BCaPd₆Y(100) slab (space group F4̄3m, No. 216) / DFT-r2SCAN / E_surf 1.57 J/m²
Cu₃Ga₂La (space group P6₃/mmc, No. 194) / DFT-r2SCAN / average atomic basin volume of lanthanum from Bader analysis 23.7 Å^3 / average atomic basin volume of copper from Bader analysis 14.9 Å^3 / average atomic basin volume of gallium from Bader analysis 18.1 Å^3
Nb₃Ru₄Ti (space group I4/mmm, No. 139) / DFT-HSE06 / D(E) averaged from about 0.2 eV below to about 0.2 eV above E_F 0.701 states/eV per atom
BiCrGaO₆ (space group P4₂nm, No. 102) / DFT-r2SCAN (remark: without LO-TO splitting) / highest Γ-point phonon frequency 734 1/cm
O₈Pb₂Ti₃ (space group C2/m, No. 12), n-type carriers / r²SCAN + SOC / largest ratio of power factor to scattering time at 300 K with a thermopower of at least 100 μV/K in magnitude 5.4 ×10¹⁰ W/(m K² s)
Ga₂SSi (space group I4̄2d, No. 122), n-type carriers / r²SCAN + SOC / Seebeck coefficient at 900 K and a carrier concentration of 1e+18 cm⁻³ -703 μV K⁻¹ / Seebeck coefficient at 900 K and a carrier concentration of 1e+19 cm⁻³ -505 μV K⁻¹ / Seebeck coefficient at 900 K and a carrier concentration of 1e+20 cm⁻³ -312 μV K⁻¹ / Seebeck coefficient at 900 K and a carrier concentration of 1e+21 cm⁻³ -145 μV K⁻¹
barium trimolybdate (space group P2₁/c, No. 14) / DFT-r2SCAN / ΔE_f -2.36 eV/atom
BeH2 (space group I-42d) / DFT-HSE06 / cell volume per atom 8.1 Å³/atom [measured: BeH2 (Ibam): volume 8.09 Å³/atom (diffraction)]
AsCu₃S₄ (space group I4̄2m, No. 121), biaxial ε_∥ = +2.4%, (100) plane / PET-OMAD-S (machine-learned potential) / cell volume per atom 18.0 Å³/atom [measured: unstrained AsCu3S4 (Pmn21): volume 18.46 Å³/atom (diffraction)]
Ag₃F₁₄Hf₂ (space group P1̄, No. 2) / r²SCAN and HSE06 / static dielectric constant κ 8.1
CMg₂N₂O (space group P4̄m2, No. 115) / r²SCAN+rVV10 / cell volume per atom 12.9 Å³/atom
Cd4ZnS5 (space group I-4) / DD-r²SCANH with spin-orbit coupling / E_g^dir − E_g (DD-r2SCANH) 0.00 eV
CaIr₂ScTa(100) slab (space group I4̄m2, No. 119), t_film = 4.3 Å / HSE12s / D(E) averaged from about 0.2 eV below to about 0.2 eV above E_F 0.766 states/eV per atom
PSr (space group P6̄2m, No. 189) / r²SCAN + SOC (remark: The undoped crystal's own electrons and holes change the coefficient by 10 μV/K or more up to 10¹⁹ per cm³ at 900 K, and the second set's often at heavier doping and lower temperature too. Those values hang on the gap, and on giving electrons and holes the same relaxation time. r2SCAN usually makes a gap too narrow. HSE06 gives these bands a gap of 1.12 eV) / intrinsic thermopower at 600 K with a scattering rate proportional to the density of states -451 μV K⁻¹ / intrinsic thermopower at 900 K with a scattering rate proportional to the density of states -302 μV K⁻¹
O₆Sn₂Ti (space group P4₂/mnm, No. 136), temp. 600 K / DFT-r2SCAN / median phonon MFP for thermal transport 26 nm / v_median of heat-carrying phonons 3.7 km/s / median relaxation time of heat-carrying phonons 5.8 ps
GaIn₃Se₃Te (space group Pm, No. 6), ultrathin sheet, 1L nanosheet / r²SCAN+D3(BJ) / cleaving energy 0.25 J/m²
interface between MoSi₂ and AlP(001) / DFT-r2SCAN / interfacial energy γ 1.98 J/m²
CsBaNbS4 (space group P21/m) / DFT-HSE06 / calculated direct gap E_g^dir 3.31 eV / calculated band gap including spin-orbit coupling 3.23 eV
monoclinic AlNbO4 (space group C2/m), Fe substituting for Al, 25% Fe / mTASK / cell spin magnetic moment 5 μ_B / maximum spin magnetic moment on a single atom 4.299 μ_B
zincblende magnesium selenide, point defect O_Se, in the growth environment that most promotes this defect / r²SCAN+rVV10 with HSE06 band edges / E_form (E_F at midgap) 1.61 eV
Pb8Fe3F24 (space group P-1) / r²SCAN+U / 6s orbital population per Pb atom (occupied states) 1.9 / VBM-referenced center of mass of the occupied Pb 6s partial DOS -6.63 eV / 6p orbital population per Pb atom (occupied states) 0.7 / VBM-referenced center of mass of the occupied Pb 6p partial DOS -5.58 eV / 3d orbital population per Fe atom (occupied states) 5.7 / VBM-referenced center of mass of the occupied Fe 3d partial DOS -6.25 eV
K₂O₁₂Os₃W (space group Cm, No. 8) / DFT-r2SCAN / calculated bandgap energy 0.24 eV
ClGdMoO₄ (space group C2/m, No. 12) / DFT-HSE06 / calculated bandgap energy 3.92 eV
RuZn₂Zr₃ (space group P3̄m1, No. 164) / DFT-r2SCAN / ħω_p 2.01 eV / square root of the mean-square Fermi velocity 2.65 ×10⁵ m/s / resistivity–mean free path product (ρλ) 36.1 ×10⁻¹⁶ Ω m² / lowest plasma frequency ω_p 1.66 eV / maximum plasma energy ħω_p 2.16 eV / resistivity scaling figure of merit ρλ for the best axis 32.1 ×10⁻¹⁶ Ω m²
barium bromate (space group C2/c, No. 15) / DFT-r2SCAN / cell volume per atom 18.2 Å³/atom [measured: volume 17.99 Å³/atom (diffraction)]
NS₄Sc₅ (space group I4/m, No. 87) / DFT-r2SCAN / average atomic basin volume of scandium from Bader analysis 10.5 Å^3 / average atomic basin volume of nitrogen from Bader analysis 16.6 Å^3 / average atomic basin volume of sulfur from Bader analysis 24.0 Å^3
BaMgPd (space group Cmcm, No. 63) / r²SCAN+rVV10 / λ at the reflectance dip 560 nm / minimum reflectance of the dip 47 %
GaPt₂Sc (space group Cmcm, No. 63) / DFT-r2SCAN / N(E_F) with SOC 0.48 per eV per atom
Nb12O29 (space group C2/m), -0.8% biaxial strain in the (100) plane / DFT-PBEsol / cell volume per atom 13.8 Å³/atom [measured: unstrained Nb12O29 (C2/m): volume 13.96 Å³/atom (diffraction)]
F₃Kr (space group P2₁/c, No. 14), at p = 0.5 GPa / HSE06+D3(BJ) / calculated bandgap energy 4.87 eV
Cd₄Mg₂Sr (space group I4/mmm, No. 139) / DFT-r2SCAN / Mg quadrupolar coupling constant C_Q (absolute value) 1.59 MHz / highest NQR transition frequency for Mg 0.478 MHz / principal EFG component V_zz at the Cd site -2.64 ×10²¹ V/m² / EFG asymmetry parameter η at the Cd site 0.75
As₂Rh₅Y (space group Immm, No. 71) / DFT-r2SCAN / principal EFG component V_zz at the Y site 5.74 ×10²¹ V/m² / EFG asymmetry parameter η at the Y site 0.13 / principal EFG component V_zz at the As site 9.78 ×10²¹ V/m² / EFG asymmetry parameter η at the As site 0.45 / As quadrupolar coupling constant C_Q (absolute value) 73.5 MHz / highest NQR transition frequency for As 38.0 MHz